First-principles data

intermetallic Ru2MoNi (space group P-6m2); DFT (PBEsol) (remark: without LO-TO splitting); highest optical phonon frequency at Γ 249 cm-1
yttrium gallium nitride YGaN2 (space group P-4m2); optB88-vdW (remark: without LO-TO splitting); highest optical phonon frequency at Γ 601 cm-1
ZnSO4 (space group F-43m); DFT (PBEsol) (remark: without LO-TO splitting); highest optical phonon frequency at Γ 1134 cm-1
K2NbO6Sb (space group I4/mmm); r2SCAN meta-GGA (remark: without LO-TO splitting); highest optical phonon frequency at Γ 862 cm-1
B2 CoAl (space group Pm-3m), +1.5% uniaxial strain along [110]; BLYP (remark: without LO-TO splitting); highest optical phonon frequency at Γ 299 cm-1
L10 CdPt; DFT (PBEsol) (remark: without LO-TO splitting); highest optical phonon frequency at Γ 177 cm-1
KO3Sb (space group R-3); r2SCAN meta-GGA (remark: without LO-TO splitting); highest optical phonon frequency at Γ 656 cm-1
calcium palladium phosphide CaPd2P2 (space group I4/mmm); DFT (PBEsol) (remark: without LO-TO splitting); highest optical phonon frequency at Γ 449 cm-1
sodium indium oxide NaInO2 (space group R-3m), [0001] axis strained uniaxially by -0.5%; DFT (PBEsol) (remark: without LO-TO splitting); highest optical phonon frequency at Γ 475 cm-1
intermetallic Re3Ga (space group Pm-3n); DFT (PBEsol) (remark: without LO-TO splitting); highest optical phonon frequency at Γ 243 cm-1
2H-CSi (space group P63mc), (0001)-plane biaxial strain: +3%; DFT (PBE) (remark: without LO-TO splitting); highest optical phonon frequency at Γ 793 cm-1 [experiment: unstrained CSi (3C (zinc blende), F-43m): highest zone-centre phonon = 797.5 cm⁻¹ (292 K, FTIR reflectance)]
rock-salt CTi, (001)-plane biaxial strain: +1.5%; DFT (PBE) (remark: without LO-TO splitting); highest optical phonon frequency at Γ 527 cm-1
CuPt-ordered In0.5Ga0.5P; PET-OMAD-S (machine-learned potential) (remark: without LO-TO splitting); highest optical phonon frequency at Γ 345 cm-1 [experiment: In0.5Ga0.5P (alloy, F-43m): highest zone-centre phonon = 372 cm⁻¹ (infrared transmission)]
magnesium antimonide Mg2Sb (space group Fm-3m); DFT-LDA (remark: without LO-TO splitting); highest optical phonon frequency at Γ 190 cm-1
rubidium zirconium bromide Rb2ZrBr6 (space group Fm-3m); r²SCAN+rVV10 (remark: without LO-TO splitting); highest optical phonon frequency at Γ 231 cm-1
I2La2O4Si (space group P21/c); r²SCAN+D4 (remark: without LO-TO splitting); highest optical phonon frequency at Γ 1015 cm-1
intermetallic AuIn2Sn (space group P-6m2); DFT (PBEsol) (remark: without LO-TO splitting); highest optical phonon frequency at Γ 139 cm-1
cesium lanthanum fluoride CsLaF4 (space group P4/mmm); r2SCAN meta-GGA (remark: without LO-TO splitting); highest optical phonon frequency at Γ 370 cm-1
rock-salt ClRb (space group Fm-3m), at p = 0.5 GPa; PET-OMAD-S (machine-learned potential) (remark: without LO-TO splitting); highest optical phonon frequency at Γ 120 cm-1 [experiment: ClRb (Fm-3m): highest zone-centre phonon = 118 cm⁻¹ (film, far-infrared transmission)]
B2 MgAg (space group Pm-3m); DFT-LDA (remark: without LO-TO splitting); highest optical phonon frequency at Γ 224 cm-1
BeTe (space group F-43m), at 2 GPa; PET-OMAD-S (machine-learned potential) (remark: without LO-TO splitting); highest optical phonon frequency at Γ 490 cm-1 [experiment: BeTe (F-43m): highest zone-centre phonon = 461 cm⁻¹ (film, Raman scattering)]
maldonite (Au2Bi), at p = 4 GPa; DFT (PBEsol) (remark: without LO-TO splitting); highest optical phonon frequency at Γ 203 cm-1
cubic BiK3; DFT (PBEsol) (remark: without LO-TO splitting); highest optical phonon frequency at Γ 112 cm-1
villiaumite (FNa); r²SCAN+rVV10 (remark: without LO-TO splitting); highest optical phonon frequency at Γ 273 cm-1 [experiment: highest zone-centre phonon = 250.5 cm⁻¹]
lanthanum scandium oxide LaScO3 (space group P-6m2), at p = 3 GPa; DFT (PBEsol) (remark: without LO-TO splitting); highest optical phonon frequency at Γ 671 cm-1
intermetallic YGa2 (space group P6/mmm), -2.25% biaxial strain in (11-20), no Poisson relaxation; PET-OMAD-S (machine-learned potential) (remark: without LO-TO splitting); highest optical phonon frequency at Γ 294 cm-1
ZnPt (space group P-6m2); PET-OMat-S (machine-learned potential) (remark: without LO-TO splitting); highest optical phonon frequency at Γ 218 cm-1
Rb3Tl2Cl5 (space group P4/mmm); r²SCAN+rVV10 (remark: without LO-TO splitting); highest optical phonon frequency at Γ 178 cm-1
HfI2Se2 (space group C2/m); r²SCAN+rVV10 (remark: without LO-TO splitting); highest optical phonon frequency at Γ 315 cm-1
As2O6Sr (space group P-31m); DFT (PBE) (remark: without LO-TO splitting); highest optical phonon frequency at Γ 688 cm-1
intermetallic PtNi4 (space group R-3m); EAM (force field) (remark: without LO-TO splitting); highest optical phonon frequency at Γ 303 cm-1
intermetallic AuGa2 (space group Fm-3m), [001] axis strained uniaxially by +2.4%; CHGNet 0.3.0 (machine-learned potential) (remark: without LO-TO splitting); highest optical phonon frequency at Γ 86 cm-1